| Formula | Symmetry | Case | Functional | Remark | Result | observed |
|---|---|---|---|---|---|---|
| Ta3Zr2Fe2 | C2/m | +2.4% biaxial strain in the (001) plane | AM05 | - | density of states N(E) averaged over approximately E_F ± 0.2 eV 1.034 states/eV per atom | - |
| Pd2PtTl | #123 | +0.8% isotropic strain within the (001) plane | DFT (r2SCAN) | - | density of states N(E) averaged over approximately E_F ± 0.2 eV 0.768 states/eV per atom; average Fermi velocity 3.704 10⁵ m/s; strain energy per atom 0.632 meV per atom; average in-plane stress (σ_xx + σ_yy)/2 (tensile > 0) 0.853 GPa | - |
| CN3TaZr3 | #38 | - | DFT (PBEsol) | - | density of states N(E) averaged over approximately E_F ± 0.2 eV 0.318 states/eV per atom; G_VRH 174.1 GPa; E_VRH 432.1 GPa; Poisson's ratio (Voigt–Reuss–Hill average) 0.241; longitudinal wave speed c_L in a polycrystal 7.499 km/s; shear sound speed (polycrystalline) 4.380 km/s | - |
| MnRh | #221 | - | MS2 | - | density of states N(E) averaged over approximately E_F ± 0.2 eV 0.670 states/eV per atom; average Fermi velocity 4.535 10⁵ m/s; spin polarization near the Fermi level 79.49 %; max. atomic spin moment m_s 3.496 μB | MnRh (tetragonal CuAu (L1_0) type, P4/mmm): ordered moment = 2.3 μB (for Mn, 77 K, neutron diffraction) |
| AuCTi2 | #160 | - | DFT (r2SCAN) | - | density of states N(E) averaged over approximately E_F ± 0.2 eV 0.975 states/eV per atom; average Fermi velocity 1.763 10⁵ m/s; Drude plasma energy ħω_p averaged over directions 3.228 eV; bare in-plane plasma frequency ω_p,ab 3.494 eV; intraband plasma frequency ω_p (E ∥ c) 2.616 eV; directionally averaged resistivity–mean free path product 10.96 10⁻¹⁶ Ω m² | - |
| AuCu4Li5 | #65 | - | DFT (PBEsol) | - | density of states N(E) averaged over approximately E_F ± 0.2 eV 0.302 states/eV per atom | - |
| AuRu4Ta | #216 | - | WC | - | density of states N(E) averaged over approximately E_F ± 0.2 eV 1.377 states/eV per atom | - |
| Pd | Fm-3m | +2.4% uniaxial strain along [110] | DFT (LDA) | - | density of states N(E) averaged over approximately E_F ± 0.2 eV 2.116 states/eV per atom; average Fermi velocity 3.039 10⁵ m/s; Drude plasma energy ħω_p averaged over directions 7.699 eV; directionally averaged resistivity–mean free path product 3.959 10⁻¹⁶ Ω m²; strain energy per atom 3.368 meV per atom; longitudinal stress in uniaxial tension (+) or compression (−) 2.756 GPa | unstrained Pd (Fm-3m): plasma energy = 5.46 eV (Drude fit by eye to infrared optical constants) |
| CuSSc2 | #63 | - | SCAN+rVV10 | - | density of states N(E) averaged over approximately E_F ± 0.2 eV 0.484 states/eV per atom | - |
| ordered Ba0.5Ca0.5ZnSi | #164 | - | DFT (r2SCAN) | - | density of states N(E) averaged over approximately E_F ± 0.2 eV 0.194 states/eV per atom | - |
| C2NbSi | #160 | - | DFT (PBEsol) | - | density of states N(E) averaged over approximately E_F ± 0.2 eV 0.463 states/eV per atom; average Fermi velocity 3.365 10⁵ m/s | - |
| NiRu9 | #187 | -3.6% isotropic strain within the (0001) plane | vdW-DF3-opt1 | doubtful: the k-mesh, or the interpolation on it, may be too coarse | density of states N(E) averaged over approximately E_F ± 0.2 eV 0.880 states/eV per atom | - |